Computed values

1. YIr$_{4}$Sn$_{6}$ (#121): DFT-r2SCAN shear elastic modulus 60.9 GPa, Young's modulus of elasticity 159 GPa, Poisson's ratio ν 0.31, crystal density 11 g/cm3, B 137 GPa, A$_{U}$ 0.31
2. KPb$_{2}$(CO$_{3}$)$_{2}$F (#194): r2SCAN+rVV10 shear elastic modulus 23.8 GPa, Young's modulus of elasticity 63.0 GPa, Poisson's ratio ν 0.32, crystal density 5.94 g/cm3, B 56.2 GPa, A$_{U}$ 0.53; vs expt.: density = 5.807 g/cm³ (X-ray density)
3. SnNbS2 (P21/c): r2SCAN+rVV10 shear elastic modulus 33 GPa, Young's modulus of elasticity 85 GPa
4. ZnSc$_{3}$InGa$_{4}$TiO$_{15}$ (#4): DFT-r2SCAN shear elastic modulus 81 GPa, Young's modulus of elasticity 213 GPa
5. double perovskite Sr$_{2}$AlNbO$_{6}$: DFT-r2SCAN shear elastic modulus 115 GPa, Young's modulus of elasticity 286 GPa, Poisson's ratio ν 0.24, crystal density 5.50 g/cm3, B 184 GPa, A$_{U}$ 0.09
6. Lu2CdS4 (Fd-3m): DFT-r2SCAN shear elastic modulus 26.2 GPa, Young's modulus of elasticity 70.0 GPa, Poisson's ratio ν 0.34, crystal density 5.80 g/cm3, B 71.6 GPa, A$_{U}$ 0.59; vs expt.: density = 5.91 g/cm³ (spinel, calculated from lattice parameters)
7. BaSb2O6 (P-31m): DFT-r2SCAN shear elastic modulus 44 GPa, Young's modulus of elasticity 114 GPa
8. Ba$_{2}$SrY$_{2}$Cu$_{2}$PtO$_{10}$ (#12): r2SCAN+U+rVV10 shear elastic modulus 56 GPa, Young's modulus of elasticity 146 GPa
9. SrAlGeF (#129): DFT-r2SCAN shear elastic modulus 34.7 GPa, Young's modulus of elasticity 87.0 GPa, Poisson's ratio ν 0.25, crystal density 4.32 g/cm3, B 57.5 GPa, A$_{U}$ 0.25
10. Sr$_{2}$Rh$_{6}$P$_{5}$ (#139): DFT-r2SCAN shear elastic modulus 51.0 GPa, Young's modulus of elasticity 132 GPa, Poisson's ratio ν 0.30, crystal density 6.96 g/cm3, B 98.9 GPa, A$_{U}$ 2.0
11. CrSi$_{2}$ (#139): DFT-r2SCAN shear elastic modulus 191 GPa, Young's modulus of elasticity 442 GPa, Poisson's ratio ν 0.16, crystal density 5.16 g/cm3, B 214 GPa, A$_{U}$ 0.27; vs expt.: CrSi2 (P6222): shear modulus = 153.3 GPa (single crystal), Young's modulus = 354.6 GPa (single crystal), Poisson's ratio = 0.16 (single crystal), bulk modulus = 172 GPa (single crystal); CrSi2 (hexagonal, P6222): density = 4980 kg/m³
12. Ba$_{6}$Bi$_{3}$O (#36): r2SCAN+rVV10 shear elastic modulus 7 GPa, Young's modulus of elasticity 19 GPa
13. BaMg$_{2}$O$_{3}$ (#164): DFT-r2SCAN shear elastic modulus 60 GPa, Young's modulus of elasticity 153 GPa
14. CaZn$_{2}$(O$_{2}$)(PO$_{4}$)$_{2}$ (#15): DFT-r2SCAN shear elastic modulus 17.6 GPa, Young's modulus of elasticity 47.5 GPa, Poisson's ratio ν 0.35, crystal density 3.20 g/cm3, B 51.0 GPa, A$_{U}$ 1.3
15. SmAu₃Al₇ (R3̄c, #167): DFT-r2SCAN shear elastic modulus 71.4 GPa, Young's modulus of elasticity 177 GPa, Poisson's ratio ν 0.24, crystal density 7.78 g/cm3, B 112 GPa, A$_{U}$ 0.22
16. AgBiSn2S4 (P2/m): DFT-r2SCAN shear elastic modulus 25.0 GPa, Young's modulus of elasticity 66.4 GPa, Poisson's ratio ν 0.33, crystal density 6.07 g/cm3, B 63.2 GPa, A$_{U}$ 0.90